{"formula": "BaIn2O4", "sg": "P21/m", "case": "Ga substituting for In (site 1 of 2), 1 in 8", "xc": "SOGGA", "calculated largest eigenvalue gap in the neighborhood of the Fermi level [eV]": 2.132, "calculated HOMO-LUMO gap [eV]": 2.132, "experimental value": "undoped BaIn2O4 (monoclinic, P21/c): band gap = 2.8 eV (powder, diffuse reflectance)"}